r²SCAN+U run on ZnNi2O3(O2) in C2/m, no. 12 finished: net magnetic moment = 0.00 μB per atom
r²SCAN+rVV10 run on Y2MoO6 in Ccce, no. 68 finished: net magnetic moment = 0.00 μB per atom
HSE06 run on BaNiO3 in Pnma, no. 62 finished: net magnetic moment = 0.00 μB per atom
PBEsol run on TiV4C4 in C2/m, no. 12 finished: net magnetic moment = 0.00 μB per atom
r²SCAN+U+rVV10 run on Cs2RbTiBr6 in Pmmn, no. 59 finished: net magnetic moment = 0.10 μB per atom
r2SCAN run on Fe5Sn3 in Cmmm finished: net magnetic moment = 1.43 μB per atom
r²SCAN+rVV10 run on YMoB4 in Pbam, no. 55 finished: net magnetic moment = 0.00 μB per atom
r2SCAN run on LiBiGe3Te5 in R3m, no. 160 finished: net magnetic moment = 0.00 μB per atom
r2SCAN run on Sr2Ca2Cu3GaO9 in Ima2, no. 46 finished: net magnetic moment = 0.00 μB per atom
r²SCAN+U run on FeInF3 in I4/mcm, no. 140 finished: net magnetic moment = 0.00 μB per atom
r2SCAN run on Nb2FePt in P4/mmm, no. 123 finished: net magnetic moment = 0.36 μB per atom
r²SCAN+rVV10 run on BiSb3O4Br4 in Amm2, no. 38 finished: net magnetic moment = 0.00 μB per atom
HSE06 run on Ni2SiO4 in Fd-3m, +0.8% biaxial strain in the (110) plane finished: net magnetic moment = 0.57 μB per atom
r2SCAN run on Zr11Ge5O32 in P-4 finished: net magnetic moment = 0.00 μB per atom
r²SCAN+U run on InCr(BF4)F2 in P1, no. 1 finished: net magnetic moment = 0.44 μB per atom
r2SCAN run on ZrHg in P4/mmm, no. 123 finished: net magnetic moment = 0.00 μB per atom
r²SCAN+rVV10 run on InSb in P-3m1 finished: net magnetic moment = 0.00 μB per atom
HSE06 run on SnPO4 in C2/m, no. 12 finished: net magnetic moment = 0.00 μB per atom
r²SCAN+U run on NaSr2PuO6 in P21/c finished: net magnetic moment = 0.10 μB per atom
HSEsol run on Ag15InAl16Se24S8 in P1, no. 1 finished: net magnetic moment = 0.00 μB per atom
r2SCAN run on Co4Al2CAs in P4mm, no. 99 (remark: the magnetic order is undecided) finished: net magnetic moment = 0.16 μB per atom
r²SCAN+U run on LiNbO3-type NiTiO3 finished: net magnetic moment = 0.00 μB per atom [measured: NiTiO3 (R-3): saturation moment per atom 0.446 μB (in a saturating field, 1.5 K, pulsed-field magnetisation)]
r2SCAN run on Ba2LaPN4 in P21/m, no. 11 finished: net magnetic moment = 0.00 μB per atom
r2SCAN run on Ca2Ta2O7 in P21, no. 4 finished: net magnetic moment = 0.00 μB per atom
r²SCAN0 run on Cd4MnSe2Te3 in Imm2, no. 44 (remark: not the ground state) finished: net magnetic moment = 0.50 μB per atom
HSE06 run on MnFeGa2 in Fm-3m, on the lattice of MnFeAl2 finished: net magnetic moment = 1.60 μB per atom
r²SCAN+rVV10 run on Ta15NbW16O87Te in R3m, no. 160 finished: net magnetic moment = 0.00 μB per atom
r2SCAN run on Y4Co2Cu in Cm finished: net magnetic moment = 0.10 μB per atom
r²SCAN+rVV10 run on NaHgSb in F-43m, no. 216 finished: net magnetic moment = 0.00 μB per atom
r²SCAN+U run on Na2NpVO6 in C2/m finished: net magnetic moment = 0.00 μB per atom
r2SCAN run on CaY4Zn5 in P4/mmm finished: net magnetic moment = 0.00 μB per atom
B3LYP run on Eu3In2P4 in Pnnm, no. 58 finished: net magnetic moment = 2.33 μB per atom